{"compound": "amorphous titanium-calcium-tungsten (70 at.% Ti, 24 at.% Ca and 6 at.% W)", "method": "DFT (r2SCAN)", "remark": "a learned potential made the glass", "ρ [g/cm^3]": 3.945, "mean coordination number": 11.9, "mean bond length ⟨d⟩ [Å]": 3.116, "formation energy E_f [eV/atom]": 0.270}
{"compound": "Cu1 S3 Tl1 Zr1", "space_group": "Cmcm", "method": "DFT (r2SCAN)", "mass density [g/cm^3]": 5.80, "energy relative to competing phases [meV atom⁻¹]": -29, "crystal binding energy relative to isolated atoms [eV/atom]": 4.59}
{"compound": "marcasite-type RuSb2", "space_group": "Pnnm", "method": "DFT (r2SCAN)", "mass density [g/cm^3]": 8.875, "nearest-neighbor distance averaged over all atoms [Å]": 2.643, "lattice parameter along the a axis [Å]": 5.978, "length of lattice vector b [Å]": 6.712, "lattice constant c [Å]": 3.214, "mean distance between the ruthenium site and the 6 closest atoms [Å]": 2.655, "experimental value": "density 9.063 g/cm³ (loellingite, 298 K), a = 5.951, b = 6.674, c = 3.179 Å (X-ray diffraction, on the paper's own axes)"}
{"compound": "amorphous Zr54Ta21Y14Si11", "method": "DFT (r2SCAN)", "remark": "a learned potential made the glass", "ρ [g/cm^3]": 7.629, "mean coordination number": 12.057, "mean bond length ⟨d⟩ [Å]": 3.164, "formation energy E_f [eV/atom]": -0.023}
{"compound": "Mo1 Te2", "space_group": "P-6m2", "method": "r2SCAN+rVV10", "mass density [g/cm^3]": 7.32, "experimental value": "Mo1 Te2 (hexagonal, P63/mmc): density 7.7 g/cm³ (298 K)"}
{"compound": "amorphous Si63La27Sc10 oxynitride with 20% N", "method": "a learned potential", "ρ [g/cm^3]": 3.872, "atom density [atoms/nm³]": 72.310, "mean cation co-ordination number": 5.029}
{"compound": "Al1 As1 Ga4 Sb4", "space_group": "I-4m2", "method": "DFT (r2SCAN)", "mass density [g/cm^3]": 5.199, "nearest-neighbor distance averaged over all atoms [Å]": 2.609, "lattice parameter along the a axis [Å]": 4.292, "lattice constant c [Å]": 30.10, "mean distance between the antimony site and the 4 closest atoms [Å]": 2.645}
{"compound": "Hg1 Te5 Th6", "space_group": "P4/mmm", "method": "r2SCAN+rVV10", "mass density [g/cm^3]": 10.92, "energy relative to competing phases [meV atom⁻¹]": 20, "crystal binding energy relative to isolated atoms [eV/atom]": 5.38, "N(E_F) [per eV per atom]": 0.51}
{"compound": "Cs9GaO4", "space_group": "I4/mcm", "method": "r2SCAN+rVV10", "mass density [g/cm^3]": 2.96}
{"compound": "Fe1 Nb5 O14", "space_group": "C2/m", "method": "DFT (r2SCAN)", "mass density [g/cm^3]": 4.54, "energy relative to competing phases [meV atom⁻¹]": 10, "crystal binding energy relative to isolated atoms [eV/atom]": 6.56}
{"compound": "Ta4MoMn", "space_group": "P4/mmm", "method": "DFT (r2SCAN)", "mass density [g/cm^3]": 14.85, "energy relative to competing phases [meV atom⁻¹]": 23, "crystal binding energy relative to isolated atoms [eV/atom]": 6.88, "N(E_F) [per eV per atom]": 0.56}
{"compound": "Fe1 In3", "space_group": "P42/mnm", "method": "DFT (r2SCAN)", "remark": "doubtful: a missing or small moment may come from starting with too little spin, or none", "mass density [g/cm^3]": 7.985, "nearest-neighbor distance averaged over all atoms [Å]": 2.605, "lattice parameter along the a axis [Å]": 6.819, "lattice constant c [Å]": 7.160, "mean distance between the iron site and the 9 closest atoms [Å]": 2.693}
{"compound": "melt-quenched amorphous Al22.8Bi17.2O60", "method": "r2SCAN+rVV10", "remark": "a learned potential made the glass", "ρ [g/cm^3]": 6.142, "Young's modulus [GPa]": 83.505, "mean number of nearest neighbours around a cation": 4.729, "mean bond length ⟨d⟩ [Å]": 2.040, "formation energy E_f [eV/atom]": -2.403}
{"compound": "melt-quenched amorphous silicon-arsenic-selenium (15 at.% Si, 6 at.% As and 79 at.% Se)", "method": "r2SCAN+rVV10", "remark": "a learned potential made the glass", "ρ [g/cm^3]": 3.81}
{"compound": "CsKSb", "space_group": "R-3m", "method": "r2SCAN+rVV10", "mass density [g/cm^3]": 3.61, "energy relative to competing phases [meV atom⁻¹]": 54, "crystal binding energy relative to isolated atoms [eV/atom]": 2.05}
{"compound": "melt-quenched amorphous Hf18.3Al11.6Si5.3O64.7", "method": "r2SCAN+rVV10", "remark": "a learned potential made the glass", "ρ [g/cm^3]": 6.715, "Young's modulus [GPa]": 140.763, "mean number of nearest neighbours around a cation": 5.462, "mean bond length ⟨d⟩ [Å]": 1.976, "formation energy E_f [eV/atom]": -3.445}
{"compound": "Hf1 Sb1 Se6 Si1", "space_group": "P-1", "method": "HSE06+D3", "mass density [g/cm^3]": 5.94}
{"compound": "melt-quenched amorphous Hf33.6Sc3.3O44.8N18.3", "method": "r2SCAN+rVV10", "remark": "a learned potential made the glass", "ρ [g/cm^3]": 9.40}
{"compound": "Hf3 N2 Zr3", "space_group": "R-3", "system": "m/n superlattice, m = 2, n = 2", "method": "DFT (r2SCAN)", "mass density [g/cm^3]": 9.799, "nearest-neighbor distance averaged over all atoms [Å]": 2.238, "lattice parameter along the a axis [Å]": 5.606, "lattice constant c [Å]": 31.28, "average distance from Hf to its 2 nearest neighbors [Å]": 2.228, "average distance from Zr to its 2 nearest neighbors [Å]": 2.268}
{"compound": "orthorhombic WO3", "space_group": "Pbcn", "method": "r2SCAN+U", "mass density [g/cm^3]": 7.14, "energy relative to competing phases [meV atom⁻¹]": -57, "experimental value": "density 7160 kg/m³ (orthorhombic, 298 K)"}
{"compound": "As1 Te3 Y4", "space_group": "Cmmm", "method": "r2SCAN+rVV10", "mass density [g/cm^3]": 6.05, "energy relative to competing phases [meV atom⁻¹]": 18, "crystal binding energy relative to isolated atoms [eV/atom]": 5.16, "N(E_F) [per eV per atom]": 0.42}
{"compound": "As15 F80 P1", "space_group": "P-6m2", "method": "rev-vdW-DF2", "mass density [g/cm^3]": 3.07, "energy relative to competing phases [meV atom⁻¹]": 0}
{"compound": "Co1 Mn1 S2", "space_group": "P-4m2", "method": "r2SCAN+rVV10", "mass density [g/cm^3]": 3.91}
{"compound": "Ag2 Cu1 In1", "space_group": "P4/mmm", "method": "DFT (r2SCAN)", "mass density [g/cm^3]": 9.662, "nearest-neighbor distance averaged over all atoms [Å]": 2.832, "lattice parameter along the a axis [Å]": 4.005, "lattice constant c [Å]": 4.224, "mean distance between the silver site and the 12 closest atoms [Å]": 2.884}
{"compound": "Fe1 Sc5 Zn4", "space_group": "P4/mmm", "method": "DFT (r2SCAN)", "mass density [g/cm^3]": 4.97}
{"compound": "melt-quenched amorphous Si26.1Y13.5O36.2N24.2", "method": "a learned potential", "ρ [g/cm^3]": 3.683, "atom density [atoms/nm³]": 77.851, "mean cation co-ordination number": 4.875}
{"compound": "Al1 In1 O3", "space_group": "C2/m", "method": "DFT (r2SCAN)", "mass density [g/cm^3]": 5.35, "crystal binding energy relative to isolated atoms [eV/atom]": 5.45}
{"compound": "Ba5 In4 Mg4", "space_group": "I4/m", "method": "DFT (r2SCAN)", "remark": "elastically unstable", "mass density [g/cm^3]": 4.47}
{"compound": "B2 Cs2 Hf1 O9 W1", "space_group": "P212121", "method": "DFT (r2SCAN)", "mass density [g/cm^3]": 4.89, "energy relative to competing phases [meV atom⁻¹]": 22, "crystal binding energy relative to isolated atoms [eV/atom]": 6.31}
{"compound": "Mo1 S8 V1 W2", "space_group": "Imm2", "method": "rev-vdW-DF2", "mass density [g/cm^3]": 6.054, "nearest-neighbor distance averaged over all atoms [Å]": 2.388, "lattice parameter along the a axis [Å]": 3.169, "length of lattice vector b [Å]": 24.29, "lattice constant c [Å]": 5.495, "mean distance between the molybdenum site and the 6 closest atoms [Å]": 2.398}
{"compound": "Al2 Hf5 Mo1", "space_group": "R-3m", "method": "DFT (r2SCAN)", "mass density [g/cm^3]": 11.11, "energy relative to competing phases [meV atom⁻¹]": 141, "crystal binding energy relative to isolated atoms [eV/atom]": 5.73, "N(E_F) [per eV per atom]": 0.75}
{"compound": "La1 Zn2", "space_group": "P63/mmc", "method": "DFT (r2SCAN)", "mass density [g/cm^3]": 7.17, "energy relative to competing phases [meV atom⁻¹]": 50, "crystal binding energy relative to isolated atoms [eV/atom]": 2.64, "N(E_F) [per eV per atom]": 0.46}